Calculated properties

## TiCuIn2 (P4/mmm)
PBE results
net moment: 0.00 μB per atom

## CaRhIn5 (P4/mmm, tetragonal)
r2SCAN results
phonon-limited resistivity at 300 K along the best direction: 14.85 μΩ cm
ratio of the highest to the lowest resistivity by direction: 1.29
phonon-limited resistivity at 77 K by Ziman's formula in r2SCAN: 3.23 μΩ cm
rise of the phonon-limited resistivity with temperature at 300 K in r2SCAN: 0.35 % per K
Drude lifetime of the electrons at 300 K in r2SCAN: 12.0 fs
plasma energy in r2SCAN: 5.03 eV

## titanium(IV) oxide (TiO2) (P6_222, hexagonal), -4.5% biaxial strain in the (11-20) plane
HSE06 results
calculated band gap: 5.11 eV
measured: unstrained TiO2 (phase not stated): band gap = 3.2 eV (bulk)

## HgZn2S3 (P3m1, trigonal)
Stillinger-Weber (force field) results
remark: without LO-TO splitting
top optical phonon: 456 cm⁻¹

## 3C-metallic silver
r2SCAN results
resistivity at 300 K: 1.8 μΩ cm
measured: resistivity = 1.59 μΩ cm (cubic, 293 K)

## Li2ZrN2 (P-3m1), -1% uniaxial strain along [11-20]
PBEsol results
energy relative to the unstrained cell: 1.091 meV/atom
uniaxial stress, positive in tension: -3.454 GPa

## rutile rhodium(IV) oxide, at 1.5 GPa
PBE results
volume: 10.5 Å³ per atom

## wurtzite beryllium monoxide, at 6 GPa
LDA results
calculated band gap: 8.32 eV
measured: BeO (wurtzite, P63mc) at ambient pressure: band gap = 10.6 eV

## calcium monoaluminate (CaAl2O4) (R3m, rhombohedral)
r2SCAN results
density: 1.97 g/cm³
energy above competing phases: 163 meV/atom
cohesive energy: 6.11 eV/atom
measured: CaAl2O4 (orthorhombic): density = 2.98 g/cm³ (single crystal)

## CsCl-type ScZn
PBEsol with the coupling to phonons results
Sommerfeld coefficient γ: 5.83 mJ/(mol K²)

## CaAl2C2 (P-3m1, trigonal)
PBEsol results
energy of formation: -0.26 eV per atom

## Mo2RuB2 (Pnnm, orthorhombic)
r2SCAN results
energy of formation: -0.41 eV per atom